Calculated properties

Formula	Space group	Case	Functional	Remark	Result	measured
O$_{6}$Sc$_{3}$Ti(21$\bar{3}$1) surface	R$\bar{3}$	-	DFT (r2SCAN)	may be polar	surface energy σ 1.37 J m-2	-
LiNbO$_{2}$	R3m	n-type carriers	r²SCAN + spin-orbit coupling	-	largest ratio of power factor to scattering time at 300 K 22 ×10¹⁰ W/(m K² s); largest ratio of power factor to scattering time at 600 K 48 ×10¹⁰ W/(m K² s); largest ratio of power factor to scattering time at 900 K 70 ×10¹⁰ W/(m K² s)	-
N$_{12}$RhTa$_{11}$	C2	-	DFT (r2SCAN)	-	average volume per atom 10.8 A^3/atom	-
Fe$_{3}$Hf$_{5}$	P4/mmm	-	DFT (r2SCAN)	-	orbital-resolved DOS at E$_{F}$ for Hf 5d (eV⁻¹ per Hf atom) 0.62; orbital-resolved DOS at E$_{F}$ for Fe 3d (eV⁻¹ per Fe atom) 0.43	-
O$_{3}$Te	C2/m	two-dimensional crystal, 3 layers	HSE06+D3	-	cleaving energy 0.22 J m-2	-
CuI$_{3}$Zn	P$\bar{1}$	-	r²SCAN+rVV10	-	mean net atomic charge of Cu from Bader analysis 0.36 e; mean net atomic charge of Zn from Bader analysis 0.82 e; mean net atomic charge of I from Bader analysis -0.39 e	-
melt-quenched amorphous Ta$_{0.69}$Zr$_{0.31}$O$_{2.345}$	-	-	r²SCAN with HSE06's shift	a learned potential made the glass	theoretical Tauc band gap 4.843 eV; n at 633 nm 2.128	-
Br$_{4}$S$_{9}$V$_{4}$	P4/nmm	at 300 K	r²SCAN+rVV10	-	3rd-order/2nd-order force ratio in percent for thermal displacements with classical statistics 17; 4ph percentage of the scattering rate of heat-carrying modes 6; percentage of κ$_{lat}$ carried by phonon coherences 9	-
CaBi2ZrO6	R3	-	r²SCAN shifted to the HSE06 gap	-	direct absorption onset at α = 1 μm⁻¹ 4.40 eV; theoretical energy difference ΔE (absorption onset minus band gap) 0.09 eV; direct absorption onset at α = 10 μm⁻¹ 4.45 eV; α at 589 nm (direct transitions only) 0.00 per μm; η$_{max}$ of an ideal 0.5 μm thick solar cell (direct transitions only) 0.0 %	-
Rb2TeO2F4	I4/m	-	HLE16	-	average electron effective mass 2.27 mₑ	-
AgAsK$_{2}$	Cmcm	-	r²SCAN+rVV10	-	highest linear electro-optical (Pockels) coefficient 0.00 pm/V; maximum n³r 0.00 pm/V; maximum electro-optic figure of merit n³r/ε (ε along the field) 0.00 pm/V	-
Ca$_{2}$InNSn	P4/mmm	-	DFT (r2SCAN)	-	theoretical E$_{gap}$ 0.00 eV	-
HRbSe	P2$_{1}$/m	-	r²SCAN+rVV10	without LO-TO splitting	highest Γ-point phonon frequency 2353 cm^-1	-
Ge$_{2}$W	I4/mmm	-	rMS-RPBEl	-	N(E) within ~0.2 eV of E$_{F}$ 0.265 states/eV per atom; average electron speed at the Fermi level 4.630 10⁵ m/s	-
MgSe$_{4}$Zn$_{3}$	I$\bar{4}$2m	n-type carriers	HSE06 + spin-orbit coupling	-	Seebeck coefficient S at T = 600 K and doping concentration 1e+18 cm⁻³ -346 uV/K; Seebeck coefficient S at T = 600 K and doping concentration 1e+19 cm⁻³ -163 uV/K; Seebeck coefficient S at T = 600 K and doping concentration 1e+20 cm⁻³ -49 uV/K	-
C$_{6}$H$_{13}$FO$_{5}$	P2$_{1}$	-	r²SCAN+rVV10	-	average volume per atom 7.5 A^3/atom	volume = 7.88 Å³/atom (150 K, diffraction)